Calculated properties

Within HSE06 hybrid DFT, cobalt(II) metaphosphate (P-31m) (in the unit cell of CoAs2O6) is found to have a frequency of the lowest Γ-point optical mode (negative values denote imaginary frequencies) of 116.0 cm⁻¹.
Within r2SCAN meta-GGA, the (01-11) facet of Ti4Sn5O18 (P321) is found to have a γ_surf of 1.31 J/m².
In the lab, Bi2CdS4 (C2/m) shows a = 13.12, b = 3.986, c = 14.623 Å (single crystal, 296.2 K, single-crystal X-ray diffraction, on the paper's own axes). Within HSE06 hybrid DFT, Bi2CdS4 (C2/m) is found to have a lattice parameter a of 13.199 angstrom, a unit cell dimension b of 3.986 angstrom, a lattice parameter c of 15.039 angstrom and an interaxial angle β of 115.40 deg.
A H interstitial defect in Hf2ON2 (P1) (under the most favorable growth conditions for the defect) was studied in r²SCAN with HSE06 band edges, where its formation energy (charge +1, Fermi level at VBM) equals -1.00 eV and its formation energy (charge -1, Fermi level at VBM) equals 3.21 eV.
Within r2SCAN meta-GGA, NiPd2Au (R-3m) is found to have a bare conduction-electron plasma energy Ep of 6.29 eV, a minimum unscreened ħω_p over polarizations of 5.26 eV, a plasmonic quality factor −ε1/ε2 at 633 nm of 0.49, a solar absorptance αs (opaque) of 31 %, a luminous transmittance T_lum for a 10 nm thin film of 21 % and a bandwidth of hyperbolic dispersion of 0.00 eV.
Na2BiScTe4 (P2/m) was studied in r²SCAN+rVV10, where its calculated density equals 5.52 g cm⁻³, its energy above the convex hull of competing phases equals 11 meV per atom and its cohesive energy per atom equals 3.40 eV per atom.
Within r²SCAN+rVV10, Cs2AcUS4 (P2/m) is found to have a formation energy per atom of -1.96 eV per atom.
Within r²SCAN+rVV10, amorphous Hf0.73Al0.27Ox (remark: a learned potential made the glass; this method failed its lab check; its conductivities tend to be low) is found to have a 100 K thermal conductivity by the Allen-Feldman (AF) method of 0.379 W/(m K), a 150 K thermal conductivity by the Allen-Feldman (AF) method of 0.538 W/(m K), a 200 K thermal conductivity by the Allen-Feldman (AF) method of 0.664 W/(m K), a 250 K thermal conductivity by the Allen-Feldman (AF) method of 0.759 W/(m K), a 400 K thermal conductivity by the Allen-Feldman (AF) method of 0.917 W/(m K) and a 500 K thermal conductivity by the Allen-Feldman (AF) method of 0.968 W/(m K).
CrSb3SeS7 (R3m) was studied in r²SCAN+rVV10, where its V/N equals 22.7 Å³/atom.
CrV2O6 (P42/mnm) was studied in r²SCAN+U, where its DOS at the Fermi level equals 0.084 per eV per atom.
the Pt (001)/bixbyite-structured In2O3 (110) interface was studied in r²SCAN+rVV10, where its equilibrium interfacial distance d0 equals 2.04 angstrom.
C18H4Cl4N4S4 (P-1) was studied in r²SCAN+rVV10, where its n-type DOS effective mass equals 4.4 m₀, its effective density of states for electrons at T = 300 K equals 2.3e+20 cm^-3, its energy separation to the next conduction band equals 0.19 eV, its hole effective mass equals 1.2 m₀, its mh* (DOS) equals 2.1 m₀ and its effective density of states for holes at T = 300 K equals 7.8e+19 cm^-3.